DFT results

We ran HSE on a Cu monovacancy in CdCu$_{2}$GeTe$_{4}$ (space group No. 121) and found that its transition level above valence band (0/-1) is 0.04 eV and its transition level below conduction band (0/-1) is 0.65 eV. When CrO$_{6}$PtTa (space group No. 102) is calculated with r²SCAN+U, the mean electron mass is 0.95 electron masses. When scheelite-type lutetium arsenate is calculated with r²SCAN, the calculated band gap is 4.61 eV. When BaNb$_{2}$O$_{11}$P$_{2}$ (space group No. 167) is calculated with r²SCAN, the calculated least direct gap is 3.12 eV. In experiments on BaNb2O11P2 (R-3m), the band gap is 3.55 eV (powder, UV/Vis spectroscopy). When CrF$_{6}$Ta (space group No. 139) is calculated with r²SCAN, the energy above hull is 108 meV/atom, the cohesive energy is 5.12 eV/atom, the density is 4.19 g/cm³ and the formation energy with spin-orbit coupling is -3.027 eV/atom. When MgCu2-type Pt$_{2}$Sr is calculated with PBEsol + SOC, the superconducting gap is 0.075 meV, the London penetration depth is 59 nm, the coherence length is 760 nm, the Sommerfeld coefficient with phonon enhancement is 7.9 mJ/(K² mol of formula units), the states of both spins at Fermi level is 0.77 per eV per atom and the plasma energy is 4.0 eV. When Ag$_{2}$CdCl$_{4}$ (space group No. 121) is calculated with r²SCAN + SOC, the r2SCAN gap with the coupling is 2.17 eV. When NdReBr (space group R-3m) is calculated with rev-vdW-DF2, the density is 8.09 g/cm³, the energy above competing phases is 27 meV/atom and the states at Fermi level is 0.69 per eV per atom. When scheelite-type BaWO4 (space group I41/a) is calculated with r²SCAN, the electronic permittivity is 3.27. We ran r²SCAN on AsIrSe (space group No. 29) (calculated at 600 K) and found that its lattice thermal conductivity within one 100 nm grain (a) is 6.9 W/(m K), its lattice thermal conductivity within one 100 nm grain (b) is 6.3 W/(m K) and its lattice thermal conductivity within one 100 nm grain (c) is 7.2 W/(m K). We ran r²SCAN+rVV10 on Rh(111) on ZrO2(110) (polar orthorhombic hafnia structure) (remark: this method failed a lab check: a work of adhesion's change between two substrates) and found that its work of separation is 1.81 J/m², its work of adhesion (at most twice the metal's surface energy) is 1.81 J/m² and its contact angle is 109 degrees. When Mo$_{3}$Nb$_{2}$Ta (space group No. 38) is calculated with r²SCAN, the resistivity at 300 K is 6.8 μΩ cm. We ran r²SCAN+SOC on CuNbTiW (space group No. 47) and found that its volume is 15.5 Å³ per atom. We ran GGA-PBEsol on Al$_{4}$Co$_{10}$NiPt (space group No. 44) and found that its longest distance from Ni to its first shell of neighbours is 2.549 Å. When a Fe dopant on a Ge site in Ge$_{4}$S$_{3}$Se (space group No. 2) (lattice site 2i, frac. coords [0.38, 0.25, 0.88]) is calculated with r²SCAN+rVV10 with HSE06 band edges (remark: further charges may be stable), the unpaired electrons (charge 0) is 4, the unpaired electrons (charge -1) is 3, the unpaired electrons (charge -2) is 4 and the unpaired electrons (charge -3) is 3. When Be$_{2}$Te$_{3}$Zn (space group No. 9) is calculated with Boltzmann equation in r²SCAN+rVV10, the share of the lattice thermal conductivity that is tunnelling between modes at 300 K by the Boltzmann equation in r2SCAN is 0.55 %, the ratio of the best direction's lattice thermal conductivity to the worst's at 300 K by the Boltzmann equation in r2SCAN is 1.17, the lattice thermal conductivity in its worst direction at 300 K by the Boltzmann equation in r2SCAN is 16.70 W/(m K), the mean width of the phonons, as a share of their frequency, at 300 K by the Boltzmann equation in r2SCAN is 0.49 % and the mean lattice thermal conductivity at 300 K by the Boltzmann equation in r2SCAN is 18.23 W/(m K). When cubic TaN (100) grown on cubic NbO (100) is calculated with r²SCAN+rVV10, the work of separation is 4.12 J/m², the shortest distance across is 2.28 Å and the contact potential is 0.62 eV. We ran r²SCAN on AlCu$_{2}$GeS$_{4}$ (space group No. 121) and found that its volume is 19.3 Å³ per atom. When AsIn$_{4}$Sb$_{3}$ (space group No. 25) ((001) plane strained biaxially by +2%) is calculated with PET-OMat-S (machine-learned potential), the lowest optical phonon at the zone centre (negative if imaginary) is 38.02 cm⁻¹. We ran r²SCAN on As$_{3}$CaFe$_{2}$PSr (space group No. 6) and found that its largest atomic moment is 2.75 μB, its magnetisation is 0.00 T, its size of the spin polarisation at Fermi level is 0.00 % and its lead of parallel spins over the best other order is -288 meV per magnetic atom. When KNp$_{2}$Se$_{6}$ (space group No. 71) is calculated with HISS, the net moment is 0.67 μB per atom. We ran HSE on Cd$_{2}$Na$_{2}$O$_{6}$Po (space group No. 12) and found that its calculated least direct gap is 2.28 eV, its calculated band gap with spin-orbit coupling is 2.23 eV and its calculated least direct gap with spin-orbit coupling is 2.31 eV. When CaLaPd$_{2}$Si$_{4}$ (space group No. 38) is calculated with PET-OMat-S (machine-learned potential), the volume is 19.4 Å³ per atom. When TaW$_{5}$Zr$_{4}$ (space group No. 123) is calculated with r²SCAN, the density of states within about 0.2 eV of the Fermi level is 1.347 states/eV per atom, the shear modulus (Hill average) is 42.08 GPa, the Young's modulus (Hill average) is 117.1 GPa, the elastic constant C11 is 232.0 GPa, the elastic constant C12 is 169.0 GPa and the elastic constant C13 is 147.1 GPa. When n-type carriers in AgAs$_{2}$ (space group No. 14) is calculated with HSE06 + SOC, the highest power factor over relaxation time (300 K) is 21 ×10¹⁰ W/(m K² s), the highest power factor over relaxation time (600 K) is 53 ×10¹⁰ W/(m K² s) and the highest power factor over relaxation time (900 K) is 80 ×10¹⁰ W/(m K² s). We ran r²SCAN on the Si (001)–Cr$_{3}$Si interface, with Cl segregated at the interface and found that its interface energy is 1.72 J/m². We ran r²SCAN+rVV10 on orthorhombic NbB (111) grown on α2-Ti$_{3}$Al (20$\bar{2}$1) and found that its work of separation is 4.40 J/m², its shortest distance across is 2.23 Å and its contact potential is 0.0312 eV. When Ag$_{5}$O$_{4}$Sb (space group No. 12) is calculated with r²SCAN, the volume is 14.2 Å³ per atom. When the CrMo$_{4}$W$_{4}$(010) surface (space group No. 69) (film thickness 4.7 Å) is calculated with r²SCAN, the work function is 4.21 eV. We ran r²SCAN with HSE06 band edges on Sr on the Zn site in O$_{5}$PdSr$_{2}$Zn (space group No. 36) (in equilibrium with the competing phases the host would decompose into) and found that its formation energy with Fermi level at valence band top (charge 0) is 1.93 eV. We ran MS-PBEl on AlNiTi$_{6}$ (space group No. 200) and found that its calculated band gap is 0.00 eV. When NSn$_{2}$Sr$_{6}$ (space group No. 164) is calculated with r²SCAN, the energy above hull is 34 meV/atom, the cohesive energy is 3.18 eV/atom, the density is 4.43 g/cm³ and the formation energy with spin-orbit coupling is -0.729 eV/atom.